Simulation summary

r2SCAN gives the iron nickel phosphide Fe6NiP4 (#187) a magnetic moment of 0.00 μB/atom.

r2SCAN gives hcp Eu (#194) a magnetic moment of 0.00 μB/atom.

r2SCAN+rVV10 predicts that GdTeI (#59) has a magnetic moment of 0.00 μB/atom.

r2SCAN+rVV10 gives KZn4P3 (R-3m) a magnetic moment of 0.00 μB/atom.

r2SCAN+rVV10 gives Pd(BF4)2 (#12) a magnetic moment of 0.00 μB/atom.

When MnPtGa (P63/mmc) is measured, the saturation moment per atom is 1.1 μB (single crystal, 2 K, SQUID-VSM magnetometry). r2SCAN predicts that the Mn-Pt-Ga compound MnPtGa (#187) has a magnetic moment of 1.39 μB/atom.

r2SCAN+U+rVV10 gives the calcium tantalum molybdenum oxide Ca2TaMoO6 (#11) a magnetic moment of 0.00 μB/atom.

r2SCAN gives the magnesium platinum tantalum oxide MgPtTaO6 (#102) a magnetic moment of 0.11 μB/atom.

r2SCAN gives Ti7P4 (C2/m) a magnetic moment of 0.04 μB/atom.

LDA predicts that the cobalt manganese vanadium sulfide CoMnVS4 (#8) (parallel spins) has a magnetic moment of 0.14 μB/atom.

SOGGA11 gives the Sc-Zr-Ti compound Sc6ZrTi (#25) a magnetic moment of 0.11 μB/atom.

HSE06 gives Cs2CoSiO4 (#36) a magnetic moment of 0.00 μB/atom.

LDA predicts that C6H14Cl4CoP2 (P21/c) has a magnetic moment of 0.11 μB/atom.

HSE06+D3 predicts that Ca2TeCl2 (#166) has a magnetic moment of 0.00 μB/atom.

r2SCAN+rVV10 predicts that ZrTeS (#164) has a magnetic moment of 0.00 μB/atom.

r2SCAN predicts that BaAl2Si2O8 (#147) has a magnetic moment of 0.00 μB/atom.